Compound & Space group & System & Functional & Remark & Result & lab value \\
\hline
ilmenite-type SnZnO$_3$ & R-3, no. 148 & $\mathrm{In_{Zn}}$ center, substitution level 1/8 & vdW-DF3-opt2 & - & calculated largest spacing between adjacent energy levels near the Fermi level 1.087 eV; calculated gap between the highest occupied and lowest unoccupied levels 0.000 eV & undoped SnZnO3 (R-3): optical gap 3.7 eV (at an unstated temperature, by optical absorption) \\
Y$_2$GeMoO$_8$ & I-4, no. 82 & $\mathrm{La_{Y}}$ center (site 2 of 2), 25% La-doped & BEEF-vdW & - & calculated largest spacing between adjacent energy levels near the Fermi level 2.190 eV; calculated gap between the highest occupied and lowest unoccupied levels 2.190 eV & - \\
AgKC$_2$ & P4/mmm, no. 123 & - & SOGGA11-X & - & calculated largest spacing between adjacent energy levels near the Fermi level 4.883 eV; calculated gap between the highest occupied and lowest unoccupied levels 4.883 eV & - \\
BaPbHf2O6 & Amm2 & - & r²SCANh & - & calculated largest spacing between adjacent energy levels near the Fermi level 4.986 eV; calculated gap between the highest occupied and lowest unoccupied levels 4.986 eV & - \\
ordered In$_{0.5}$Al$_{0.5}$Sb & R3m, no. 160 & neutral $\mathrm{In_{Al}}$ center (site 1 of 2), 32-atom host supercell & DFT-HSE06 & - & calculated largest spacing between adjacent energy levels near the Fermi level 1.024 eV; calculated gap between the highest occupied and lowest unoccupied levels 1.024 eV & - \\
antiferrodistortive TiSrO$_3$ & - & - & PBEsol0 & - & calculated largest spacing between adjacent energy levels near the Fermi level 4.116 eV; calculated gap between the highest occupied and lowest unoccupied levels 4.116 eV & band gap 3.26 eV (perovskite, single crystal, 3 K, optical absorption) \\
Ca2SnO4 & Pbam & - & HLE17 & - & calculated largest spacing between adjacent energy levels near the Fermi level 3.713 eV; calculated gap between the highest occupied and lowest unoccupied levels 3.713 eV & band gap 5.05 eV \\
AlCr$_3$Mn$_2$S$_8$ & R-3m, no. 166 & neutral $\mathrm{V_{Mn}}$ center, 28-atom host supercell & r²SCAN+rVV10 & doubtful: the moment doesn't fit the electron count, so bands are partly filled on this k-mesh & calculated largest spacing between adjacent energy levels near the Fermi level 1.119 eV; calculated gap between the highest occupied and lowest unoccupied levels 0.000 eV & - \\
PbZn3S4 & P-43m & Bi substituting for Pb, 1 in 4 & rSCAN & - & calculated largest spacing between adjacent energy levels near the Fermi level 1.016 eV; calculated gap between the highest occupied and lowest unoccupied levels 0.000 eV & - \\
ReCl$_2$Br$_2$ & Immm, no. 71 & neutral $\mathrm{Cl_{Br}}$ center (site 1 of 2), 30-atom host supercell & HISS & - & calculated largest spacing between adjacent energy levels near the Fermi level 2.815 eV; calculated gap between the highest occupied and lowest unoccupied levels 2.815 eV; total magnetic moment per cell 0.000 Bohr magnetons; largest on-site spin moment 1.589 Bohr magnetons & - \\
α-SrCN$_2$ & Pnma, no. 62 & $\mathrm{Ge_{N}}$ center (site 1 of 2), substitution level 1/16 & DFT-HSE06 & - & calculated largest spacing between adjacent energy levels near the Fermi level 1.834 eV; calculated gap between the highest occupied and lowest unoccupied levels 1.099 eV; total magnetic moment per cell 1 Bohr magnetons; largest on-site spin moment 0.108 Bohr magnetons & - \\
MnCd$_4$S$_5$ & I-4, no. 82 & $\mathrm{Se_{S}}$ center (next to 3 Cd and 1 Mn), substitution level 1/15 & CAM-B3LYP & - & calculated largest spacing between adjacent energy levels near the Fermi level 4.548 eV; calculated gap between the highest occupied and lowest unoccupied levels 4.548 eV; total magnetic moment per cell 15 Bohr magnetons; largest on-site spin moment 4.452 Bohr magnetons & - \\
InSiTe$_3$ & P-31m, no. 162 & $\mathrm{Ru_{Te}}$ center, 5.56% Ru-doped & r²SCAN+rVV10 & - & calculated largest spacing between adjacent energy levels near the Fermi level 0.274 eV; calculated gap between the highest occupied and lowest unoccupied levels 0.000 eV & - \\
Al$_4$Ga$_3$P$_2$As$_5$ & R3m, no. 160 & $\mathrm{Ge_{As}}$ center (site 1 of 5), substitution level 1/15 & DFT (LDA) & - & calculated largest spacing between adjacent energy levels near the Fermi level 0.714 eV; calculated gap between the highest occupied and lowest unoccupied levels 0.000 eV & - \\
orthorhombic MgGeN$_2$ & - & $\mathrm{Bi_{Ge}}$ center, substitution level 1/8 & DD-PBE0 & - & calculated largest spacing between adjacent energy levels near the Fermi level 1.655 eV; calculated gap between the highest occupied and lowest unoccupied levels 1.422 eV; total magnetic moment per cell 0.999 Bohr magnetons; largest on-site spin moment 0.216 Bohr magnetons & MgGeN2 (Pna21): band gap 4.28 eV (film, optical transmittance) \\
Mg2CdZn2O5 & I-4m2 & Li substituting for Cd, 1 in 5 & HSE12 & - & calculated largest spacing between adjacent energy levels near the Fermi level 3.190 eV; calculated gap between the highest occupied and lowest unoccupied levels 0.000 eV; largest on-site spin moment 0.152 Bohr magnetons & - \\